First-principles data

| compound | space group | experiment | theory | modulus of elasticity in shear (isotropic) [GPa] | isotropic Young's modulus [GPa] | aggregate Poisson's ratio | C11 [GPa] | C12 [GPa] | C13 [GPa] |
|---|---|---|---|---|---|---|---|---|---|
| rutile MnF2 | P42/mnm | shear modulus 30 GPa (single crystal, Voigt-Reuss-Hill average of measured single-crystal constants), Poisson's ratio 0.341 (rutile, 300 K, Hill average of single-crystal constants, pulse ultrasonic), C11 100.2 GPa (rutile, single crystal, resonance frequency), C12 81.6 GPa (rutile, single crystal, ultrasonic light diffraction), C13 71 GPa (rutile, single crystal, resonance frequency) | r2SCAN+U | 29.7 | 80.5 | 0.357 | 106 | 86.2 | 76.2 |
| monoclinic PbCrO4 | P21/c | - | BLYP | 12.5 | 30.8 | 0.231 | 74.5 | 3.2 | 18.3 |
| MnAl2O4 spinel | - | shear modulus 88.7 GPa (single crystal, Brillouin scattering), C11 271.3 GPa (single crystal, Brillouin scattering), C12 164.8 GPa (single crystal, Brillouin scattering) | r2SCANh | 85.4 | 225 | 0.318 | 283 | 168 | 168 |
| zircon-type HoPO4 | - | Young's modulus 170 GPa (polycrystal, 98% dense), Poisson's ratio 0.299 (polycrystal, 98% dense) | revTPSS | 64.2 | 168 | 0.308 | 270 | 29.3 | 97.1 |
| SrIn2As2 | P63/mmc | - | r2SCAN+D3 | 33.5 | 83.0 | 0.237 | 99.6 | 29.0 | 29.4 |
| orthorhombic BaSO4 | Pnma | shear modulus 22.3 GPa (barite, isotropic polycrystal average), Young's modulus 57.8 GPa (barite, polycrystal, natural massive barite), Poisson's ratio 0.32 (barite, isotropic polycrystalline average) | optB86b-vdW | 20.9 | 56.2 | 0.342 | 97.9 | 53.9 | 34.9 |
| 1T-TiSe2 | P-3m1 | C11 120 GPa (trigonal, single crystal, inelastic neutron scattering), C12 42 GPa | r2SCANh | 19.0 | 46.1 | 0.215 | 111 | 24.5 | 5.2 |
| C14 Laves phase TiCr2 | - | - | DFT (PBE) | 72.1 | 193 | 0.337 | 314 | 139 | 145 |